| crystal | symmetry | case | functional | result | measured |
|---|---|---|---|---|---|
| tetragonal ZnSnSb$_2$ | I-42d | -1% axial strain in the [110] direction | PET-MAD-S 1.6+D3(BJ) (machine-learned potential) | lowest zone-center optical phonon frequency (negative if imaginary) 55.46 cm-1 | - |
| tetragonal BaAuSi$_2$Ge | I4mm | - | HSE06 hybrid DFT | lowest zone-center optical phonon frequency (negative if imaginary) 91.85 cm-1 | - |
| HfCuSn | P63mc | +1% uniaxial strain along [1-100] | MACE-MPA-0 (machine-learned potential) | lowest zone-center optical phonon frequency (negative if imaginary) 95.80 cm-1 | - |
| trigonal Al$_2$PSb | P3m1 | - | PET-OMAD-S (machine-learned potential) | lowest zone-center optical phonon frequency (negative if imaginary) 66.67 cm-1 | - |
| Ti4GeC2Sb | P-6m2 | - | DFT (PBEsol) | lowest zone-center optical phonon frequency (negative if imaginary) 85.88 cm-1; basal-plane resistivity due to electron-phonon scattering at 300 K 16.22 μΩ-cm; 300 K lattice-scattering resistivity along c 42.94 μΩ-cm; λ$_e$-ph 0.392; average distance an electron travels between collisions at 300 K 5.758 nm | - |
| orthorhombic MgCuTe$_2$ | Amm2 | - | PET-MAD-S 1.6 (machine-learned potential) | lowest zone-center optical phonon frequency (negative if imaginary) 52.48 cm-1 | - |
| BaIrF6 | R-3m | - | SevenNet-0 (machine-learned potential) | lowest zone-center optical phonon frequency (negative if imaginary) -53.66 cm-1 | - |
| hexagonal LuVN$_2$ | P6$_3$/mmc | with the lattice vectors of LuNbN$_2$ | HISS | lowest zone-center optical phonon frequency (negative if imaginary) 62.72 cm-1 | - |
| zinc blende ZnTe | - | +1.5% axial strain in the [111] direction | DFT (PBEsol) | lowest zone-center optical phonon frequency (negative if imaginary) 176.4 cm-1; mean phonon thermal conductivity κ$_{ph}$ at a temperature of 300 K 20.83 W/(m K); in-plane (⊥ c) lattice thermal conductivity at 300 K 20.84 W/(m K); lattice thermal conductivity κ$_L$ along c at 300 K 20.80 W/(m K); Tr(κ$_L$)/3 at 300 K with zero isotopic mass variance 21.88 W/(m K) | unstrained ZnTe (F-43m): thermal conductivity = 18 W/(m K) (300 K); unstrained ZnTe (cubic, F-43m): thermal conductivity = 0.18 W/(cm K) (300 K) |
| triclinic IBr$_3$ | P-1 | pressurized to 3 GPa | r2SCAN+D3(BJ) | lowest zone-center optical phonon frequency (negative if imaginary) 49.78 cm-1 | - |
| BaMgOPo | P63mc | +2% biaxial strain in the (0001) plane | DFT (PBEsol) | lowest zone-center optical phonon frequency (negative if imaginary) 38.76 cm-1 | - |
| trigonal CdMg$_7$S$_5$Se$_3$ | P3m1 | - | r2SCAN meta-GGA | lowest zone-center optical phonon frequency (negative if imaginary) 26.08 cm-1; mean clamped-ion dielectric constant 4.131; directionally averaged long-wavelength refractive index 2.032; birefringence Δn (n$_e$ − n$_o$) -0.001 | - |
| cubic VW | Fd-3m | (111) plane strained biaxially by -0.75% | r2SCAN meta-GGA | lowest zone-center optical phonon frequency (negative if imaginary) 193.3 cm-1 | - |
| orthorhombic W$_2$PtPd$_3$ | Pmm2 | - | r2SCAN meta-GGA | lowest zone-center optical phonon frequency (negative if imaginary) 77.60 cm-1 | - |
| trigonal Fe$_2$Mn | P-3m1 | - | MEAM (force field) | lowest zone-center optical phonon frequency (negative if imaginary) 143.5 cm-1 | - |
| tetragonal Rh$_4$Zn$_3$Bi | I4/mmm | - | PET-MAD-S 1.6 (machine-learned potential) | lowest zone-center optical phonon frequency (negative if imaginary) 96.04 cm-1 | - |